{"formula": "Y3Au", "sg": "Pnma", "xc": "r²SCAN", "total magnetic moment per atom [μB per atom]": 0.12}
{"formula": "BiSe2", "sg": "C2/m", "xc": "r2SCAN shifted to the HSE06 gap + SOC", "refractive index n (λ → ∞)": 4.19, "ion-clamped dielectric constant": 17.5, "refractive index at 589 nm": 3.91, "birefringence Δn at long wavelengths": 0.554, "birefringence (λ = 589 nm)": 1.085, "direct absorption onset at α = 1 μm⁻¹ [eV]": 0.80}
{"formula": "Ge2SeS2", "sg": "Cc", "xc": "r²SCAN", "electronic part of the relative permittivity at the r²SCAN level": 6.12}
{"formula": "tetragonal Ta8Pt", "sg": "#139", "case": "(100) surface, thickness t = 19.2 Å", "xc": "HSE", "WF [eV]": 3.90}
{"formula": "tetragonal Au2AgGe", "sg": "#123", "xc": "r²SCAN", "calculated SOC-corrected band gap [eV]": 0.00}
{"formula": "triclinic MgMnV(PO4)2F2", "sg": "#2", "xc": "r2SCAN+U", "shear modulus [GPa]": 60, "modulus of elasticity in tension [GPa]": 152}
{"formula": "tetragonal Ti2MnAu", "sg": "#123", "xc": "r²SCAN", "remark": "metallic, and in good metals electrons carry most of the heat", "K/μ": 2.21, "speed of longitudinal sound waves [km s⁻¹]": 4.59, "shear sound velocity [km s⁻¹]": 2.44, "average speed of sound [km s⁻¹]": 2.72, "ΘD [K]": 320, "minimum lattice thermal conductivity κ_min [W m⁻¹ K⁻¹]": 0.82}
{"formula": "film of BaMoO3 (111) (Pm-3m) on AlGa3N4 (010) (Cm) [wurtzite (11-20)]", "xc": "r2SCAN+rVV10 with HSE06 band edges", "remark": "this method failed a lab check: a barrier's change between two metals on one substrate", "barrier height ΦBn [eV]": 1.21, "barrier height ΦBp [eV]": 2.52}
{"formula": "Cs2NaYI6", "sg": "P21/c", "xc": "r2SCAN+U ΔSCF, scaled to measurement", "estimated energy of the first Ce³⁺ 4f–5d absorption band [eV]": 3.20}
{"formula": "orthorhombic La3Pd4Sb4", "sg": "#71", "xc": "r²SCAN", "Sb 5s orbital occupancy per atom": 1.5, "EF-referenced center of mass of the occupied Sb 5s partial DOS [eV]": -9.99, "Sb 5p orbital occupancy per atom": 3.5, "EF-referenced center of mass of the occupied Sb 5p partial DOS [eV]": -3.26}
{"formula": "triclinic CsYIn2I2Br4", "sg": "#1", "xc": "GGA-PBEsol", "theoretical density [g/cm3]": 4.454, "mean NN distance [Å]": 2.967, "a-axis lattice constant [Å]": 7.252, "lattice constant b [Å]": 7.812, "lattice parameter c [Å]": 7.931, "nearest-neighbor distance averaged over Br atoms [Å]": 2.761}
{"formula": "orthorhombic SrCaSn2O6", "sg": "#38", "xc": "HSE", "mean interatomic distance between strontium and its 8 nearest neighbouring atoms [Å]": 2.578}
{"formula": "cubic Hg3Se2Cl2", "sg": "#199", "case": "Hg_{i}, under the most favorable growth conditions for the defect", "xc": "r2SCAN+rVV10 with HSE06 band edges", "remark": "further charges may be stable", "ΔHf (EF = E_VBM + Eg/2) [eV]": 0.58}
{"formula": "alpha-cupric pyrophosphate", "case": "300 K", "xc": "r²SCAN", "frequency ω at which the normalized cumulative κL reaches 50% [cm⁻¹]": 75}
{"formula": "rhombohedral MgCdS2", "sg": "#166", "xc": "RS-DDH", "calculated minimum vertical band gap [eV]": 2.892}
{"formula": "orthorhombic PtOF2", "sg": "#29", "case": "S_{O}", "xc": "HSE", "donor level (1+/0) above Ev [eV]": 0.36, "donor level (1+/0) below Ec [eV]": 2.05}
{"formula": "NiMoO3", "sg": "Cmcm", "xc": "r2SCAN+U", "total magnetic moment per atom [μB per atom]": 0.00}
{"formula": "Mg3ZrNi8", "sg": "R3m", "xc": "r²SCAN", "bulk modulus [GPa]": 151}
{"formula": "orthorhombic lanthanum trifluoride (LaF3)", "sg": "#59", "xc": "r²SCAN", "Vzz(La) [×10²¹ V/m²]": -7.57, "EFG asymmetry parameter η at the La site": 0.07, "modulus of the lanthanum nuclear quadrupole coupling e²Qq/h [MHz]": 37.7, "frequency of the uppermost La NQR line [MHz]": 8.08, "experiment": "LaF3 (P-3c1): field gradient asymmetry = 0.82 (for La, by nuclear magnetic resonance, on a powder), quadrupole coupling = 15.9 MHz (for La, for ¹³⁹La, by nuclear magnetic resonance, on a powder)"}
{"formula": "cubic Ba4Ga6O12S", "sg": "#217", "xc": "r²SCAN", "mean Bader effective charge QB of Ba [e]": 1.60, "mean Bader effective charge QB of Ga [e]": 1.94, "mean Bader effective charge QB of O [e]": -1.38, "mean Bader effective charge QB of S [e]": -1.49}
{"formula": "tetragonal HfNbZnIn", "sg": "#99", "xc": "HSE", "lowest optical phonon frequency at Γ (imaginary shown as negative) [cm⁻¹]": 93.50}
{"formula": "tetragonal Sr2MnIr3Ge4", "sg": "#115", "xc": "r²SCAN", "DOS(EF) [per eV per atom]": 0.56}
{"formula": "tetragonal LaPtGaN", "sg": "#129", "xc": "optB88-vdW", "calculated energy gap [eV]": 0.00}
{"formula": "junction between PbSnO3 and PbZrO3 on Ba0.5Pb0.5HfO3(001)", "xc": "a dielectric-dependent hybrid + SOC", "valence band discontinuity ΔEv (positive if higher in PbSnO3) [eV]": -0.318, "calculated bandgap of PbSnO3 [eV]": 2.950, "calculated bandgap of PbZrO3 [eV]": 3.421}
{"formula": "Sc6PdSb2", "sg": "P-62m", "xc": "r²SCAN", "shear modulus [GPa]": 43.5, "modulus of elasticity in tension [GPa]": 110, "Poisson's ratio ν": 0.27, "theoretical density [g/cm3]": 5.06, "inverse volume compressibility [GPa]": 78.2, "AU": 0.26}
{"formula": "triclinic Bi2V3(PO4)6", "sg": "#1", "xc": "r2SCAN+U shifted to the HSE06 gap", "refractive index n (λ → ∞)": 1.94, "ion-clamped dielectric constant": 3.77, "refractive index at 589 nm": 2.24, "birefringence Δn at long wavelengths": 0.099, "birefringence (λ = 589 nm)": 0.588, "direct absorption onset at α = 1 μm⁻¹ [eV]": 2.14}
{"formula": "orthorhombic MnSiON", "sg": "#29", "xc": "r2SCAN+U and HSE06", "remark": "signs depend on the cell's orientation", "e15 component of the piezoelectric stress tensor [C m⁻²]": -0.02, "e24 component of the piezoelectric stress tensor [C m⁻²]": 0.12, "e31 component of the piezoelectric stress tensor [C m⁻²]": -0.31, "e32 component of the piezoelectric stress tensor [C m⁻²]": 0.02, "e33 component of the piezoelectric stress tensor [C m⁻²]": 1.54}
{"formula": "Cs4GaAlBi4", "sg": "P21/m", "xc": "r²SCAN", "theoretical density [g/cm3]": 5.26, "formation energy with respect to competing phases [meV atom⁻¹]": -1, "energy of cohesion [eV per atom]": 2.30}
{"formula": "hexagonal DyNiP", "sg": "#194", "xc": "r²SCAN", "Vzz(Ni) [×10²¹ V/m²]": 5.41, "EFG asymmetry parameter η at the Ni site": 0.00, "modulus of the nickel nuclear quadrupole coupling e²Qq/h [MHz]": 21.2, "frequency of the uppermost Ni NQR line [MHz]": 10.6, "Vzz(P) [×10²¹ V/m²]": -0.42, "EFG asymmetry parameter η at the P site": 0.00}
{"formula": "rhombohedral LaH2I", "sg": "#166", "xc": "rVV10", "average volume per atom [Å³/atom]": 21.0}
{"formula": "tetragonal Y2Pd3PtAl4", "sg": "#115", "xc": "r²SCAN", "remark": "metallic, and in good metals electrons carry most of the heat", "K/μ": 5.23, "speed of longitudinal sound waves [km s⁻¹]": 4.53, "shear sound velocity [km s⁻¹]": 1.77, "average speed of sound [km s⁻¹]": 2.00, "ΘD [K]": 226, "minimum lattice thermal conductivity κ_min [W m⁻¹ K⁻¹]": 0.64}
{"formula": "tetragonal BaGaAlS4", "sg": "#125", "case": "conduction electrons", "xc": "HSE06 + SOC", "absolute Seebeck coefficient S(T = 300 K) at doping level N = 1e+18 cm⁻³ [uV/K]": -376, "absolute Seebeck coefficient S(T = 300 K) at doping level N = 1e+19 cm⁻³ [uV/K]": -188, "absolute Seebeck coefficient S(T = 300 K) at doping level N = 1e+20 cm⁻³ [uV/K]": -56}